First-principles data

DFT (r2SCAN) gives Pt6FeMg (P4/mmm) a magnetization M of 0.59 μ_B/atom.
DFT (r2SCAN) predicts that Al2Fe3Si (P63/mmc) has a magnetization M of 0.00 μ_B/atom.
r²SCAN+U predicts that UNaRb2I6 (P21/c) has a magnetization M of 0.30 μ_B/atom.
DFT (r2SCAN) predicts that Ag3Pd6V (P21/m) has a magnetization M of 0.00 μ_B/atom.
DFT (r2SCAN) gives Pd2Mn (Pnma) a magnetization M of 0.00 μ_B/atom.
r²SCAN+rVV10 predicts that YbKAsS4 (P21/m) has a magnetization M of 0.00 μ_B/atom.
DFT (PBEsol) gives Bi3ZrIr4O14 (R-3m) a magnetization M of 0.00 μ_B/atom.
DFT (r2SCAN) gives LiSb3O4Cl2 (Amm2) a magnetization M of 0.00 μ_B/atom.
DFT (r2SCAN) gives USr6O8 (Fm-3m) a magnetization M of 0.00 μ_B/atom.
DFT (r2SCAN) gives MnFeSe3 (Cmc21) a magnetization M of 0.66 μ_B/atom.
rSCAN gives TlPtMnTi (F-43m) (remark: doubtful) a magnetization M of 0.69 μ_B/atom.
r²SCAN+D3 gives spinel Cr2CdSe4 (Fd-3m) (remark: D3 may have made this false) a magnetization M of 0.86 μ_B/atom. In experiments on it, the saturation moment per atom is 0.8571 μB (powder, SQUID magnetometry at low temperature).